Formula; Symmetry; Case; Method; Remark; Result; lab value
HfNbC2; R-3m; -; r2SCAN; -; "mean Bader charge (Hf) 2.03 e; mean Bader charge (Nb) 1.88 e; mean Bader charge (C) -1.96 e"; -
(100) LaRhAsO surface; P4/nmm; 8.2 Å film; HSE06; doubtful; computed smallest direct gap 0.701 eV; -
MgFeIrO6; P-31c; -; r2SCAN+U; -; states at the Fermi level 0.28 per eV per atom; -
monolayer molybdenum disulfide/a-Si0.7Mg0.3O1.7 interface; -; -; dielectric-dependent PBE0; "a learned potential made the glass; this method failed its lab check"; computed insulator gap 8.444 eV; -
YNi4Al; Cmmm; -; r2SCAN; -; "density 7.02 g/cm³; energy above competing phases -29 meV/atom; cohesive energy 4.88 eV/atom; states at Fermi level 0.49 per eV per atom"; -
cadmium germanium arsenide (110)/silver aluminum selenide (110) stack, lattice match 3; -; -; r2SCAN+rVV10; -; "work of separation 0.63 J/m²; shortest distance across 2.40 Å; interface dipole -0.16 eV"; -
ScNi2; Fd-3m; -; r2SCAN; -; bulk modulus 156 GPa; -
tantalum diboride (10-12)/Ba2PdF6(100) stack; -; -; r2SCAN+rVV10; this method failed a lab check: work of separation; work of separation 1.97 J/m²; -
Ba2MnPd3Sb4; P-4m2; -; r2SCAN+rVV10; -; states at the Fermi level 0.38 per eV per atom; -
Rb2LiTiCl6; C2/m; -; r2SCAN+U+rVV10; -; largest spin moment within a sphere 0.82 μB; -
CdF2; Pnma; +2% biaxial strain in the (010) plane; r2SCAN; -; volume 12.3 Å³/atom; unstrained CdF2 (Fm-3m): volume 13.03 Å³/atom (diffraction)
Cs2Al2ZrMo6O24; P-1; -; r2SCAN; -; "electrons per atom (filled shells, Mo 4d) 3.4; band centre from the valence band top (filled shells, Mo 4d) -3.56 eV; electrons per atom (filled shells, O 2p) 4.8; band centre from the valence band top (filled shells, O 2p) -1.93 eV"; -